Task: estimate the r²SCAN+rVV10 result for a neutral Bi vacancy in Bi8Te3 (R-3m).
Answer: total magnetic moment difference (cell with one vacancy minus perfect cell) 0.00 μ_B

Q: What does r²SCAN with HSE06 band edges give for F_O in NbLaO4 (I4_1/a)?
A: The no. of unpaired electrons for defect charge +1 is 0.00 and the no. of unpaired electrons for defect charge 0 is 1.

Task: estimate the r²SCAN+rVV10 result for C10H12ClNO2 (P-1).
Answer: hull distance 218 meV/atom, cohesive energy of the solid 4.74 eV/atom and mass per unit volume 1.46 g/cm^3

Q: What does HSEsol give for Zn2Ni5Cu (I4/mmm)?
A: The calculated band-gap energy is 0.0 eV.

Q: What does rVV10 give for C4H5N3O2 (P1) (uniaxial strain ∥ [010]: +1%)?
A: The mean atomic volume is 9 Å³/atom.
In experiments on unstrained C4H5N3O2 (P1), the volume is 9.69 Å³/atom (105 K, diffraction).

Task: estimate the r²SCAN-L result for ordered W0.5Mo0.5VSe4 (Cm) ((100) biaxial strain, ε = -2.4%).
Answer: average DOS within approximately ±0.4 eV of the Fermi level 0.421 states/eV per atom

Q: What does r²SCAN give for Au3GeSb (C2/m)?
A: The density of states at the Fermi level with spin-orbit coupling is 0.31 per eV per atom.

Q: What does PBEsol give for Ag2HgPbS2Te2 (C2) (-2% uniaxial strain along [010])?
A: The mean atomic volume is 29 Å³/atom.

Task: estimate the r²SCAN result for ordered YSe0.5S0.5 (R-3m) (remark: metallic, and in good metals electrons carry most of the heat).
Answer: K/G 2.03, longitudinal wave speed c_L 5.24 km s⁻¹, S-wave velocity V_S 2.86 km s⁻¹, mean sound velocity v_m 3.19 km s⁻¹, Θ_D 336 K and minimal lattice thermal conductivity (k_min) 0.76 W/(m·K)

Task: estimate the r²SCAN result for Pd3Rb2S4 (Fmmm) (T/K = 300).
Answer: 100 × F_cubic/F_harmonic at classical thermal displacements 21, % of heat-carrying phonon scattering from 4ph processes 17 and percent of lattice heat conduction due to interband phonon tunneling 4

Q: What does r²SCAN+rVV10 give for C10H10Br4 (P2_1/c)?
A: The mean Bader atomic volume of carbon is 9.7 Å^3, the mean Bader atomic volume of hydrogen is 5.8 Å^3 and the mean Bader atomic volume of bromine is 34.6 Å^3.

Task: estimate the r²SCAN result for ZnLaC (C2/m).
Answer: formation energy per atom -0.3 eV/atom

Task: estimate the r²SCAN result for CuThPO (P4/nmm).
Answer: ε′(633 nm) 20 and ε″(633 nm) 9.0

Task: estimate the r²SCAN result for Ca2GeO4 (Pnma).
Answer: largest phonon frequency in the Brillouin zone 810 cm^-1, zone-center wavenumber ν_LO of the highest longitudinal mode 810 cm^-1, mean vibrational frequency 355 cm^-1, θ_D (from mean phonon frequency) 682 K, largest gap in the vibrational density of states (VDOS) 148 cm^-1 and zero-point energy 66.1 meV/atom

Task: estimate the r²SCAN result for arsenopyrite-type RhP2.
Answer: elastic stiffness constant C44 106 GPa, elastic stiffness constant C55 97.5 GPa, elastic stiffness constant C66 123 GPa, elastic stiffness constant C15 18.0 GPa, elastic stiffness constant C25 -17.6 GPa and elastic stiffness constant C35 -43.2 GPa

Task: estimate the HSE06+SOC result for Hg0.625Zn0.375S/Hg0.25Zn0.5Mg0.25S on ZnSe(001).
Answer: band offset CBM(Hg0.25Zn0.5Mg0.25S) − CBM(Hg0.625Zn0.375S) 0.824 eV, band offset VBM(Hg0.625Zn0.375S) − VBM(Hg0.25Zn0.5Mg0.25S) 0.373 eV, calculated E_g(Hg0.625Zn0.375S) 1.213 eV and calculated E_g(Hg0.25Zn0.5Mg0.25S) 2.410 eV